Calculated properties

1. La$_{3}$P$_{2}$Te (#164): r2SCAN+rVV10 daylight through a 10 nm film 55 %, width of hyperbolic range 0.26 eV, mean interband ε2 from 800 to 2500 nm 7.9
2. Al(SeO4)F (C2/c): hybrid DFT (HSE06) calculated least direct gap 5.89 eV, density 3.70 g/cm³, energy above competing phases -1 meV/atom
3. CaZn$_{5}$ (10-11) surface (#191), top layer CaZn$_{2}$, then Zn: DFT (r2SCAN) work function 3.43 eV
4. chalcopyrite CuAlSe$_{2}$: DFT (r2SCAN) energy of formation -0.75 eV per atom
5. Ta$_{2}$Fe$_{3}$Ge (#194): DFT (r2SCAN) permittivity at 633 nm (ε1) 0.93, permittivity at 633 nm (ε2) 22
6. ZnMn$_{2}$S$_{4}$ (#227): DFT (r2SCAN) mean on site force constant (Zn) 93 N/m, mean on site force constant (Mn) 129 N/m, mean on site force constant (S) 108 N/m
7. K$_{3}$Cu$_{3}$P$_{2}$ (#166): DFT (r2SCAN) electron mass (in the ab plane) 0.38 m_e, electron mass (along c) 0.71 m_e
8. GaAsP (50% P)–Zn$_{0.75}$Mg$_{0.25}$S$_{0.25}$Se$_{0.75}$ heterointerface, pseudomorphic on GaAs$_{0.5}$P$_{0.5}$(110): HSE06 + spin-orbit coupling (remark: this method failed a lab check: barrier for electrons) electron barrier from the first layer into the second -0.267 eV
9. In$_{3}$Te (#74): r2SCAN+rVV10 bulk modulus 37 GPa
10. Cu$_{2}$CdGeSe$_{2}$Te$_{2}$ (#1), ordering with P1 symmetry, 67% of pairs unlike: r2SCANh (remark: doubtful: it includes the strain energy of another functional's geometry) energy relative to the C2 order 15.16 meV/atom
11. Pd2In3 (P-3m1): r2SCAN0 energy of formation -0.72 eV per atom [expt.: formation enthalpy = -276.1 kJ/mol (powder, 320 K, tin solution calorimetry)]
12. rhombohedral Rb3Dy3US8 (R-3m): r2SCAN+rVV10 (remark: 4f levels left out) calculated band gap 0.80 eV
13. phosphorene on HfS3: HSE06 with r2SCAN's spin-orbit shift calculated lower sheet's gap 1.94 eV, calculated upper sheet's gap 1.55 eV
14. ScPd12Sn3 (P4/mmm): DFT (r2SCAN) unscreened plasma energy of free electrons 2.45 eV, least unscreened plasma energy over polarisations 1.98 eV, plasmonic quality −ε1/ε2 at 633 nm 0.15, sunlight absorbed by an opaque piece 38 %, daylight through a 10 nm film 15 %, width of hyperbolic range 0.00 eV
15. CsAgIn$_{2}$Cl$_{8}$ (#148): r2SCAN+rVV10 shifted to the HSE06 gap onset of direct absorption at 1 per μm 4.43 eV, calculated onset above band gap 0.55 eV, onset of direct absorption at 10 per μm 4.83 eV, direct absorption at 589 nm 0.00 per μm, efficiency of an ideal solar cell 0.5 μm thick by direct absorption 0.0 %
16. Li2SnTeO6 (Pnn2): DFT (r2SCAN) shear modulus 64.3 GPa, Young's modulus 162 GPa, Poisson ratio 0.26, density 5.41 g/cm³, hydrostatic bulk modulus 106 GPa, universal anisotropy index 0.54
17. SrCa$_{2}$Pd (#63): DFT (r2SCAN) resistivity times mean free path along worst axis 42.9 ×10⁻¹⁶ Ω m²
18. CaBi$_{2}$O$_{6}$ (#162): r2SCAN+rVV10 volume 14.5 Å³ per atom
19. lambda-MoFe$_{2}$: DFT (r2SCAN) field gradient Vzz (Mo) -0.94 ×10²¹ V/m², field gradient's asymmetry (Mo) 0.00, quadrupole coupling size (Mo) 0.497 MHz, highest NQR line (Mo) 0.149 MHz
20. Pd$_{3}$B (#62), dilute B-site O (OB): DFT (r2SCAN) heat of solution at saturation 4.21 eV, change of volume 4.4 Å³ per solute atom
21. CeCoSi (#129): DFT (r2SCAN) log moment slope with log volume 0.86, hydrostatic bulk modulus 71.2 GPa
22. VFeRhPt (#47), uniaxial strain ε = +0.5% along [001]: DFT (r2SCAN) (remark: doubtful) lattice constant a 3.689 Å, lattice constant b 3.806 Å, lattice constant c 3.902 Å, density 12.27 g/cm³, mean distance to the nearest neighbour 2.650 Å, shortest distance from Rh to its first shell of neighbours 2.650 Å
23. SnPO$_{3}$F (#14): r2SCAN+rVV10 energy above hull 0.0 meV/atom, cohesive energy 5.02 eV/atom, density 4.14 g/cm³, formation energy with spin-orbit coupling -2.271 eV/atom
24. LaRh$_{2}$Sn (#59): DFT (r2SCAN) states at the Fermi level per eV per atom of its element (La 5d) 0.31, states at the Fermi level per eV per atom of its element (La 4f) 0.051, states at the Fermi level per eV per atom of its element (Rh 4d) 0.48, states at the Fermi level per eV per atom of its element (Sn 5s) 0.019, states at the Fermi level per eV per atom of its element (Sn 5p) 0.47